Calculations on electrons in VO(PO4) in P4/n with r²SCAN + spin-orbit coupling yield a Seebeck coefficient S at T = 600 K and doping concentration 1e+18 cm⁻³ of -789 μV/K, a Seebeck coefficient S at T = 600 K and doping concentration 1e+19 cm⁻³ of -591 μV/K, a Seebeck coefficient S at T = 600 K and doping concentration 1e+20 cm⁻³ of -393 μV/K and a Seebeck coefficient S at T = 600 K and doping concentration 1e+21 cm⁻³ of -200 μV/K.
With r²SCANh, we obtain for ZnGeTe₂ in I4̄2d a net magnetization of 0.00 μB per atom.
With r²SCAN+U, we obtain for CsFeAsF₆ in C2 an E_hull of 118 meV/atom and a mass density of 3.67 g/cm³.
With DFT (r2SCAN), we obtain for Pt₂InBi₂ in P2₁/m a mean Pt Bader volume of 24.0 Å^3, a mean In Bader volume of 19.1 Å^3 and a mean Bi Bader volume of 29.2 Å^3.
With DFT (r2SCAN), we obtain for Zr₆MnAu₂ in P6̄2m a worst-axis ρ_0λ of 28.1 ×10⁻¹⁶ Ω m² and a transport spin polarization of -7 %.
Calculations on FeCu₂Al₃ in P4/mmm with DFT (r2SCAN) yield a largest local spin moment inside an integration sphere of 0.89 μ_B.
Calculations on Sc4S3 in R-3m with DFT (r2SCAN) yield a K_0 of 92 GPa.
With HSE06 + spin-orbit coupling, we obtain for an In₀.₀₆₂₅Al₀.₈₇₅Ga₀.₀₆₂₅As/InGaP (In content 31.25%) heterostructure, strained to GaAs (001) a conduction band step from In₀.₀₆₂₅Al₀.₈₇₅Ga₀.₀₆₂₅As to In₀.₃₁₂₅Ga₀.₆₈₇₅P of 0.085 eV, a valence band step from In₀.₃₁₂₅Ga₀.₆₈₇₅P to In₀.₀₆₂₅Al₀.₈₇₅Ga₀.₀₆₂₅As of -0.041 eV, a calculated bandgap of In₀.₀₆₂₅Al₀.₈₇₅Ga₀.₀₆₂₅As of 1.917 eV and a calculated bandgap of In₀.₃₁₂₅Ga₀.₆₈₇₅P of 1.960 eV.
Calculations on Fm-3m BaF2(111) on Pm-3m SrTiO3(110) with r²SCAN+rVV10 with HSE06 band edges yield a valence band step from SrTiO₃ to BaF₂ of -2.92 eV and a conduction band step from SrTiO₃ to BaF₂ of 2.58 eV.
With DFT (r2SCAN), we obtain for Hf₂Mn in Fd3̄m a Fermi-level DOS including spin-orbit effects of 0.70 per eV per atom and a cohesive energy per atom with spin-orbit coupling (SOC) of 5.16 eV atom⁻¹.
Calculations on SrPbBi₂ in P4/mmm with DFT (PBEsol) yield a density of states within about 0.2 eV of the Fermi energy of 0.594 states/eV per atom and an average electron speed at the Fermi level of 6.890 10⁵ m/s.
With DFT (r2SCAN), we obtain for the CuTaS₃(101) surface in Pnma (top layer Cu, then S) a surface energy σ of 0.31 J/m2.
With DFT (r2SCAN), we obtain for SrAuF₄ in I4/mcm (remark: without LO-TO splitting) a highest Γ-point phonon frequency of 464 1/cm.
With r²SCAN+SOC, we obtain for ZrTiSn2S8 in P2/m a density of states within about 0.4 eV of the Fermi energy of 0.118 states/eV per atom.
Calculations on the (210) surface of Rb3SbTe4 in Pnma with r²SCAN+rVV10 (remark: perhaps lowered by a distortion) yield a surface energy σ of 0.27 J/m2.
Calculations on the (110) surface of Ti3Ru2Cu in P4/mmm (8.6 Å film) with HSEsol (remark: doubtful: it includes the strain energy of another functional's geometry) yield a surface energy σ of 2.59 J/m2.
With DFT (r2SCAN), we obtain for RhSi on O-terminated diamond(001) an interfacial energy of -0.77 J/m2.
With r²SCAN+U, we obtain for quadruple perovskite YCu3Fe4O12 in Im-3 (at 600 K) an isochoric heat capacity per unit volume of 3.85 MJ/(m³ K) and a cubic anharmonic force as a percentage of the harmonic force at classical thermal displacements of 20.
Calculations on Th₄P₃N₂ in C2/m with DFT (r2SCAN) yield a real part of the relative permittivity at 633 nm of 11 and an imaginary part of the relative permittivity at 633 nm of 6.0.
Calculations on Ti2IrTe6 in C2/m with r²SCAN+rVV10 yield a free-carrier plasma energy without interband screening of 2.14 eV, a smallest eigenvalue of the unscreened plasma frequency tensor of 0.57 eV, a lowest bulk plasmon energy of 17.99 eV, a percentage of solar radiation absorbed by an opaque slab of 57 %, a T_lum (film thickness 10 nm) of 37 % and a width of the hyperbolic frequency range of 0.30 eV.
With HSE12s, we obtain for Hf₂VAu in P4/mmm a volume per atom of 18.7 Å³/atom.
Calculations on Na₃Sr₂MoO₆ in C2/m with hybrid DFT (HSE06) yield a calculated smallest valence-to-conduction band separation at the same k-point of 1.82 eV.
Calculations on the neutral H interstitial in delafossite YbAgO₂ (28-atom cell, from the pure elements) with r²SCAN+D3(BJ) (remark: doubtful: it includes the strain energy of another functional's geometry) yield an E_f of -0.64 eV.
Calculations on Sr₄BiSe₂ in Cmcm with r²SCAN+rVV10 yield an electron count per formula unit in the interstitial region of 0.33.
Calculations on NpPt in Cmcm (+2% biaxial strain in the (001) plane) with DFT (PBEsol) yield a calculated E_g of 0.00 eV.
Calculations on InSb₂Se₄Br in C2/m (on the r2SCAN+rVV10 structure) with G0W0 from HSE06 yield a calculated smallest valence-to-conduction band separation at the same k-point of 1.93 eV. In experiments on it, the band gap is 1.35 eV (UV-vis diffuse reflectance).
With DFT (r2SCAN), we obtain for Nb2Cr3Si in P63/mmc an absolute value of the nuclear quadrupole coupling constant of chromium of 17.5 MHz, a position of the highest-frequency peak in the chromium NQR spectrum of 9.72 MHz, an EFG V_zz (Si) of -3.38 ×10²¹ V/m² and an asymmetry parameter η of the Si EFG tensor of 0.00.
Calculations on NiV₂Se₄ in C2/m with DFT (r2SCAN) yield a C46 of 3.2 GPa.
With r²SCAN+SOC, we obtain for rhombohedral NdOF in R-3m a maximum site-projected spin moment of 2.666 μ_B and a highest atom-resolved orbital moment m_L in absolute value of 0.572 μ_B.
With hybrid DFT (HSE06), we obtain for Li(O₂)₄ in P2/m a largest magnitude of the magnetisation integrated over one O-centred atomic sphere of 0.54 μ_B.
Calculations on K2SI3Br3 in Fmm2 (+1.6% biaxial strain in the (001) plane) with M06-2X yield a calculated direct band gap of 3.897 eV.
Calculations on Ba2MnO4 in Pna21 with r²SCAN+U yield a formation energy from the elements of -2.56 eV atom⁻¹.